Within r2SCAN with HSE06 band edges, B vacancy in MgSn(BO3)2 in R-3 (in the growth that favours it most) is found to have a formation energy with Fermi level at valence band top (charge +2) of 1.36 eV, a formation energy with Fermi level at valence band top (charge +1) of 2.47 eV, a formation energy with Fermi level at valence band top (charge 0) of 5.19 eV, a formation energy with Fermi level at valence band top (charge -1) of 8.06 eV, a formation energy with Fermi level at valence band top (charge -2) of 11.75 eV and a formation energy with Fermi level at valence band top (charge -3) of 16.20 eV.
The (102) face of Li2ZnF4 in P4122 was studied in DFT (r2SCAN), where its surface energy equals 0.6 J/m².
bismoclite (bismuth(III) oxychloride) was studied in r2SCAN+rVV10, where its bulk over shear modulus equals 1.79, its longitudinal sound speed equals 3.71 km/s, its transverse sound speed equals 2.10 km/s, its mean sound speed equals 2.34 km/s, its Debye temperature equals 263 K and its minimum lattice thermal conductivity equals 0.63 W/(m K). In experiments on it, the Debye temperature is 205 K (single crystal, calorimetric, relaxation calorimetry).
Rb4V3F10 in I4/mmm was studied in r2SCAN+U, where its energy above hull equals 0.0 meV/atom and its density equals 4.25 g/cm³.
Within DFT (r2SCAN), Ca2YNi6Zn9 in P6/mmm is found to have an interband ε2 (3 eV) of 12 and an interband ε2 (5 eV) of 4.3.
La2NiLiSn4 in Amm2 was studied in DFT (r2SCAN), where its volume equals 24 Å³ per atom.
Within DFT (r2SCAN), Sc3Ag2Ga4 in C2/m is found to have a plasma frequency of 3.46 eV, a rms Fermi velocity of 3.95 ×10⁵ m/s, a resistivity times mean free path of 17.6 ×10⁻¹⁶ Ω m², a lowest plasma frequency of 3.09 eV, a highest plasma frequency of 3.80 eV and a resistivity times mean free path along best axis of 14.4 ×10⁻¹⁶ Ω m².
Within DFT (r2SCAN), Ca4Cu5Ge3 in Cm is found to have a resistivity times mean free path along worst axis of 85.0 ×10⁻¹⁶ Ω m².
alpha-NaCuPO4 was studied in DFT (r2SCAN), where its bulk over shear modulus equals 1.36, its longitudinal sound speed equals 5.28 km/s, its transverse sound speed equals 3.22 km/s, its mean sound speed equals 3.56 km/s, its Debye temperature equals 464 K and its minimum lattice thermal conductivity equals 1.3 W/(m K).
Within DFT (r2SCAN), neutral v_P in Hf2Ni12P7 in P-6 (site 1e at 2/3 1/3 0, P-rich) is found to have a unrelaxed formation energy of 2.15 eV and a change of net moment of 0.0 μB.
Within DFT (r2SCAN), FeB-type zirconium monogermanide is found to have a mean Bader basin volume (Zr) of 15.6 Å³ and a mean Bader basin volume (Ge) of 22.0 Å³.
Within DFT (r2SCAN), La2Au5Si3 in Ibam is found to have a states at the Fermi level per eV per atom of its element (La 5d) of 0.73, a states at the Fermi level per eV per atom of its element (La 4f) of 0.097, a states at the Fermi level per eV per atom of its element (Au 5d) of 0.11 and a states at the Fermi level per eV per atom of its element (Si 3p) of 0.41.
Within DFT (PBEsol), Cd3BeS3Te in P3m1 is found to have a lowest optical phonon at the zone centre (negative if imaginary) of 20.31 cm⁻¹.
Within DFT (r2SCAN), TiCuSiAs in P4/nmm is found to have a mean interband ε2 from 800 to 2500 nm of 29.
caesium iodide in Fm-3m was studied in r2SCAN+rVV10, where its volume equals 56 Å³ per atom. In the lab, CsI (Pm-3m) shows a volume of 47.62 Å³/atom (diffraction).
Within r2SCAN shifted to the HSE06 gap, Rb3NpTi2O8 in P-3m1 is found to have a refractive index at 589 nm (across c) of 1.85 and a refractive index at 589 nm (along c) of 1.91.
Tm on Hg's site in Ag2HgGeS4 in Pc (in the growth that favours it most) was studied in r2SCAN with HSE06 band edges, where its formation energy with Fermi level in mid gap equals 0.59 eV.
AlAs on (001) GaAs with Sb substitution for As at the interface (0.78×10¹⁴ per cm²) was studied in DFT (r2SCAN), where its segregation energy (from the interior of GaAs) equals 0.00 eV, its segregation energy (from the interior of AlAs) equals -0.31 eV and its shift of the band offsets (AlAs less GaAs) equals 0.00 eV.
P42/mbc PdSe(100) on P4/nmm LaOF(101) was studied in r2SCAN+rVV10 with HSE06 band edges, where its valence offset (film less substrate) equals 1.53 eV and its conduction offset (film less substrate) equals -3.95 eV.
Within phonons alone in r2SCAN, at 300 K, Ca4ZnGa3 in Pmm2 is found to have a mean free path of electrons at 300 K in r2SCAN of 4.3 nm.
The (0001) face of Ta2Mo5 in R-3m (19.3 Å film) was studied in DFT (r2SCAN), where its work function equals 3.9 eV.
Within DFT (LDA), Sn2PbSi in I-42d is found to have a density of states within about 0.4 eV of the Fermi level of 0.071 states/eV per atom, a shear modulus (Hill average) of 30.79 GPa, a Young's modulus (Hill average) of 76.79 GPa, an elastic constant C11 of 80.08 GPa, an elastic constant C12 of 34.95 GPa and an elastic constant C13 of 36.31 GPa.
BaF3 in Pmmn was studied in DFT (r2SCAN), where its energy above hull equals 13 meV/atom, its cohesive energy equals 4.31 eV/atom and its density equals 4.84 g/cm³.
Within DFT (r2SCAN), Sr3TiGe2O9 in P-3m1 is found to have a hole mass (in the ab plane) of 1.8 m_e and a hole mass (along c) of 1.8 m_e.
Y2InSbO7 in Imma was studied in GW (G0W0 from r2SCAN), where its calculated band gap equals 4.6 eV. Measurements on Y2InSbO7 (pyrochlore, Fd-3m) find an optical gap of 2.62 eV.
Within r2SCAN+rVV10, TiNiSn (110) covered by FeRh (110) is found to have a shortest distance across of 2.47 Å and an interface dipole of 0.70 eV.
Within r2SCAN+rVV10, SrCaMgSbAs in Cmc21 is found to have a mean Bader basin volume (Sr) of 21.5 Å³, a mean Bader basin volume (Ca) of 14.6 Å³, a mean Bader basin volume (Mg) of 7.3 Å³, a mean Bader basin volume (Sb) of 56.1 Å³ and a mean Bader basin volume (As) of 43.0 Å³.
hexagonal niobium diboride (at 600 K) was studied in DFT (r2SCAN), where its median free path (heat carriers) equals 48 nm, its median speed (heat carriers) equals 4.0 km/s and its median lifetime (heat carriers) equals 12 ps.
Within r2SCAN+rVV10, CsPt2Se3 in R-3m is found to have a mean Bader charge (Cs) of 0.80 e, a mean Bader charge (Pt) of 0.01 e and a mean Bader charge (Se) of -0.27 e.
Within r2SCAN+rVV10, BiInBr6 in C2 is found to have an electrons per atom (filled shells, Br 4p) of 5.3 and a band centre from the valence band top (filled shells, Br 4p) of -1.57 eV.
Within DFT (r2SCAN), BaBiO2(NO3) in Cm is found to have a quadrupole coupling size (Bi) of 408 MHz and a highest NQR line (Bi) of 67.1 MHz.
Fr2PtCl6 in Fm-3m was studied in r2SCAN+rVV10, where its field gradient Vzz (Fr) equals 0.00 ×10²¹ V/m², its field gradient Vzz (Pt) equals 0.00 ×10²¹ V/m², its field gradient Vzz (Cl) equals 27.4 ×10²¹ V/m², its field gradient's asymmetry (Cl) equals 0.00, its quadrupole coupling size (Cl) equals 54.1 MHz and its highest NQR line (Cl) equals 27.0 MHz.